When spinel tritin tetranitride is calculated with RPBE, the c33 is 227 GPa, the c44 is 120 GPa and the c66 is 120 GPa.
We ran SCAN on Nb (columbium) and found that its c33 is 248 GPa.
We ran PBEsol on Ir₃Ni₃Ge₂Si [P6̄2m, hexagonal] and found that its c33 is 338.4 GPa, its c44 is 91.59 GPa, its VRH Poisson's ratio is 0.380, its longitudinal sound velocity v_l (polycrystalline) is 4.930 km/s, its isotropic aggregate V_S is 2.172 km/s and its Debye temperature derived from elastic moduli is 313.4 K.
When HfNb₂WN₄ [P6̄m2, hexagonal] is calculated with PBEsol, the c33 is 612.7 GPa, the c44 is 152.9 GPa, the VRH Poisson's ratio is 0.270, the longitudinal sound velocity v_l (polycrystalline) is 6.953 km/s, the isotropic aggregate V_S is 3.905 km/s and the Debye temperature derived from elastic moduli is 590.2 K.
When CdGeSe2 [P4/mmm] is calculated with PBEsol, the c33 is 146.3 GPa, the c44 is 24.89 GPa, the VRH Poisson's ratio is 0.281, the longitudinal sound velocity v_l (polycrystalline) is 4.230 km/s, the isotropic aggregate V_S is 2.334 km/s and the Debye temperature derived from elastic moduli is 276.9 K.
We ran optB88-vdW on ZnSe (zinc monoselenide) [P6₃/mmc, hexagonal] and found that its c33 is 128.8 GPa, its c44 is 8.35 GPa and its VRH Poisson's ratio is 0.396. Measurements on ZnSe (F-43m) find a Poisson's ratio of 0.298 (isotropic average of measured elastic constants).
When Nb₅TiCN₅ [P3m1, trigonal] is calculated with PBEsol, the c33 is 800.7 GPa, the c44 is 167.6 GPa, the VRH Poisson's ratio is 0.242, the longitudinal sound velocity v_l (polycrystalline) is 8.626 km/s, the isotropic aggregate V_S is 5.032 km/s and the Debye temperature derived from elastic moduli is 757.2 K.
When Na₄ZnP₂ [R3̄m, rhombohedral] is calculated with PBEsol, the c33 is 65.94 GPa, the c44 is 6.60 GPa, the largest normal-mode wavenumber at the simulation cell's Brillouin-zone center is 422.6 cm⁻¹, the VRH Poisson's ratio is 0.284, the longitudinal sound velocity v_l (polycrystalline) is 4.508 km/s and the isotropic aggregate V_S is 2.478 km/s.
We ran PBEsol on BaYAlO₄ [I4mm, tetragonal] and found that its c33 is 146.3 GPa, its c44 is 81.26 GPa, its VRH Poisson's ratio is 0.248, its longitudinal sound velocity v_l (polycrystalline) is 6.203 km/s, its isotropic aggregate V_S is 3.589 km/s and its Debye temperature derived from elastic moduli is 504.4 K.
We ran vdW-DF2 on fluorite-type AuGa₂ and found that its c33 is 38.9 GPa, its c44 is 9.5 GPa and its c66 is 9.5 GPa.
We ran vdW-DF-cx on β-HfB₂O₅ and found that its c33 is 443 GPa, its c44 is 152 GPa and its c66 is 134 GPa.
We ran PBE on rutile magnesium difluoride [P4₂/mnm, tetragonal] and found that its c33 is 187 GPa, its c44 is 50.1 GPa and its c66 is 85.8 GPa. In experiments on MgF2 (P42/mnm), the C33 is 201 GPa (single crystal), the C44 is 56.5 GPa (single crystal) and the C66 is 97.8 GPa (single crystal, 298 K, ultrasonic pulse).
When Zn₄InGaO₇ [P6₃/mmc, hexagonal] is calculated with PBEsol, the c33 is 250.0 GPa, the c44 is 43.91 GPa, the VRH Poisson's ratio is 0.356, the longitudinal sound velocity v_l (polycrystalline) is 6.082 km/s, the isotropic aggregate V_S is 2.876 km/s and the Debye temperature derived from elastic moduli is 423.0 K.
We ran revTPSS on Ni₂Si (dinickel silicide) [Pnma, orthorhombic] and found that its c33 is 379 GPa, its c44 is 70.2 GPa and its c66 is 77.0 GPa.
We ran LDA on MnSiO3 [P21/c] and found that its c33 is 231 GPa, its c44 is 46.2 GPa and its c66 is 33.7 GPa.
We ran revPBE+D3 on CuAs₂O₄ (copper(II) metaarsenite) [P4₂/mbc, tetragonal] and found that its c33 is 141 GPa, its c44 is 2.9 GPa and its c66 is 26.9 GPa.
When gamma'-molybdenum monocarbide is calculated with r2SCANh, the c33 is 535 GPa, the c44 is 137 GPa and the c66 is 203 GPa.
When BaRhIrSi2 [I-4m2] is calculated with PBEsol, the c33 is 68.46 GPa, the c44 is 62.37 GPa, the Drude plasma energy ħω_p averaged over directions is 3.380 eV, the unscreened plasma energy in the basal plane is 2.847 eV, the ⟨ρλ⟩ (orientational average) is 27.05 10⁻¹⁶ Ω m² and the resistivity–mean free path product in the basal plane is 33.28 10⁻¹⁶ Ω m².
When Nb₃CoAl₃Ge₂ [P6̄2m, hexagonal] is calculated with PBEsol, the c33 is 242.2 GPa, the c44 is 110.8 GPa, the VRH Poisson's ratio is 0.309, the longitudinal sound velocity v_l (polycrystalline) is 6.215 km/s, the isotropic aggregate V_S is 3.270 km/s and the Debye temperature derived from elastic moduli is 441.9 K.
When MnRh₂Al₄ [P4/mmm, tetragonal] (constrained to the MnRh₂Cd₄ lattice) is calculated with PBEsol, the c33 is 67.77 GPa, the c44 is 49.90 GPa, the largest single-site spin moment (m_max) is 3.269 Bohr magnetons, the VRH Poisson's ratio is 0.198, the longitudinal sound velocity v_l (polycrystalline) is 4.266 km/s and the isotropic aggregate V_S is 2.617 km/s.
When wakefieldite (yttrium vanadate) is calculated with PBEsol, the c33 is 317.5 GPa, the c44 is 45.84 GPa, the VRH Poisson's ratio is 0.337, the longitudinal sound velocity v_l (polycrystalline) is 6.922 km/s, the isotropic aggregate V_S is 3.434 km/s and the Debye temperature derived from elastic moduli is 486.1 K. In the lab, it shows a C33 of 313.7 GPa (zircon, 300 K, ultrasonic) and a C44 of 48.2 GPa (zircon, 300 K, ultrasonic). In the lab, YVO4 (I41/amd) shows a Poisson's ratio of 0.33 (single crystal, Nd-doped).
We ran PBEsol on Cs₂PbCl₆ (caesium hexachloroplumbate(IV)) [P3̄m1, trigonal] and found that its c33 is 14.82 GPa, its c44 is 1.89 GPa, its VRH Poisson's ratio is 0.314, its longitudinal sound velocity v_l (polycrystalline) is 2.062 km/s, its isotropic aggregate V_S is 1.074 km/s and its Debye temperature derived from elastic moduli is 113.5 K.
We ran r2SCAN on MgLi₂TiS₄ [I4̄2m, tetragonal] and found that its c33 is 49.71 GPa, its c44 is 18.34 GPa, its VRH Poisson's ratio is 0.336, its longitudinal sound velocity v_l (polycrystalline) is 5.502 km/s, its isotropic aggregate V_S is 2.737 km/s and its Debye temperature derived from elastic moduli is 329.2 K.
When Ta₄AlC₃ MAX phase is calculated with BLYP, the c33 is 342 GPa, the c44 is 151 GPa and the c66 is 134 GPa.